Simulation summary

At the MS-B86bl level, Hg<sub>3</sub>Be<sub>3</sub>SeTe<sub>5</sub> (P3m1) (under uniaxial strain of -1% in the [0001] direction) shows a volume of 27.8 Å³ per atom.
At the r2SCAN+rVV10 level, ScGeO (P4/nmm) shows a volume of 14.1 Å³ per atom.
According to DFT (r2SCAN), Au<sub>3</sub>Ba<sub>5</sub> (P6<sub>3</sub>/mcm) has a volume of 38.3 Å³ per atom.
At the DFT (r2SCAN) level, Al<sub>2</sub>Pd<sub>6</sub>Ca<sub>3</sub> (Im-3m) shows a volume of 19.5 Å³ per atom.
In the lab, UPt3Cs2Se6 (Fmmm) shows a volume of 28.44 Å³/atom (100 K, diffraction). At the r2SCAN+rVV10 level, UPt<sub>3</sub>Cs<sub>2</sub>Se<sub>6</sub> (Fmmm) shows a volume of 28.7 Å³ per atom.
According to r2SCAN+rVV10, BaLi<sub>2</sub>GeTeS<sub>3</sub> (Cm) has a volume of 24.5 Å³ per atom.
According to rev-vdW-DF2, TaTlOBr<sub>4</sub> (C2) has a volume of 27.1 Å³ per atom.
According to DFT (r2SCAN), Cu2InGaO4 (P-3m1) has a volume of 12.3 Å³ per atom.
At the DFT-LDA level, ZnAg<sub>2</sub>SiSSe<sub>3</sub> (Cm) ((100) biaxial strain, ε = -2.4%) shows a volume of 21.5 Å³ per atom.
At the DFT (r2SCAN) level, Ir3PdSi4 (Pm) shows a volume of 14.4 Å³ per atom.
At the DFT (PBEsol) level, CoTi<sub>4</sub>Si (I422) shows a volume of 14.7 Å³ per atom.
According to r2SCAN+rVV10, PuLiRbTe<sub>3</sub> (Cmcm) has a volume of 34.0 Å³ per atom.
At the GAM level, CaB2C2 (I4/mcm) shows a volume of 10.7 Å³ per atom.
At the r2SCAN+rVV10 level, La<sub>4</sub>SiAsS<sub>2</sub> (P2/m) shows a volume of 27.7 Å³ per atom.
According to DFT (PBEsol), Zn<sub>10</sub>PdNi (Imm2) (under uniaxial strain of +0.75% in the [010] direction) has a volume of 13.3 Å³ per atom.
According to DFT (r2SCAN), RuLi<sub>2</sub>F<sub>6</sub> (P4<sub>2</sub>/mnm) has a volume of 10.7 Å³ per atom.
According to DFT (PBEsol), SnGeO<sub>4</sub> (Pmn2<sub>1</sub>) has a volume of 10.8 Å³ per atom.
At the DFT (r2SCAN) level, a random alloy of SrSc1.5Tb0.5S4 (Pnma) shows a volume of 22.5 Å³ per atom.
According to DFT (r2SCAN), Zr2Cd3 (I4/mmm) has a volume of 21.4 Å³ per atom.
According to DFT (r2SCAN), ZnCu<sub>6</sub>Si (Fm-3m) has a volume of 11.7 Å³ per atom.
According to DFT (r2SCAN), RuZnAg<sub>2</sub>O<sub>4</sub> (C2/m) has a volume of 12.7 Å³ per atom.
According to r2SCAN+rVV10, ScMgCuTe<sub>3</sub> (P2<sub>1</sub>/m) has a volume of 25.2 Å³ per atom.
According to MACE-MPA-0 (machine-learned potential), Ag<sub>3</sub>Cd<sub>2</sub>Sr (P6/mmm) has a volume of 23.9 Å³ per atom.
At the DFT-LDA level, ZnBa<sub>3</sub>O<sub>4</sub> (Cmmm) shows a volume of 18.3 Å³ per atom.